cubic CaSiO3 perovskite; DFT-PBEsol; mean atomic volume 9.1 Å³/atom [expt.: CaSiO3 (P-1): volume 13.36 Å³/atom (diffraction)]
Ga4Ge3 (C2/m, monoclinic); DFT-r2SCAN; mean atomic volume 21.1 Å³/atom
ordered Ag2CdSi0.5Ge0.5S4 (Pm, monoclinic), +1% biaxial strain in the (001) plane; DFT-r2SCAN; mean atomic volume 22.8 Å³/atom
Ta2FeB2 (P4/mbm); DFT-r2SCAN; mean atomic volume 11.3 Å³/atom
ReSi3 (Fddd, orthorhombic), no spin; DFT-r2SCAN; mean atomic volume 14.3 Å³/atom
stannite ZnCu2SiS4, +1.6% biaxial strain in the (110) plane; PET-OMat-S (machine-learned potential); mean atomic volume 18.7 Å³/atom [expt.: unstrained ZnCu2SiS4 (Pmn21): volume 18.26 Å³/atom (296 K, diffraction)]
Ti3S4F (P6_3/mmc, hexagonal); r2SCAN+rVV10; mean atomic volume 18.0 Å³/atom
AgGaSe2O8 (C2/m, monoclinic); DFT-r2SCAN; mean atomic volume 13.3 Å³/atom
Cu4Ni (P4_2/m, tetragonal), at 4 GPa; MACE-MPA-0 (machine-learned potential); mean atomic volume 11.5 Å³/atom
rutile IrO2; DFT-r2SCAN; mean atomic volume 10.6 Å³/atom [expt.: volume 10.68 Å³/atom (diffraction)]
Re3Se2Te4 (P-6m2, hexagonal); r2SCAN+rVV10; mean atomic volume 24.9 Å³/atom
Sc3LuS4F4 (I4mm, tetragonal); DFT-PBEsol; mean atomic volume 13.8 Å³/atom
CuAu-ordered In0.5Ga0.5P (P-4m2, tetragonal); MACE-MPA-0 (machine-learned potential); mean atomic volume 23.8 Å³/atom
CoAcH6 (R-3m, rhombohedral); DFT-r2SCAN; mean atomic volume 9.3 Å³/atom
Ag5Ca2 (Ibam, orthorhombic); DFT-r2SCAN; mean atomic volume 21.7 Å³/atom
PtBa2I (P2_1/m, monoclinic); DFT-PBEsol; mean atomic volume 34.9 Å³/atom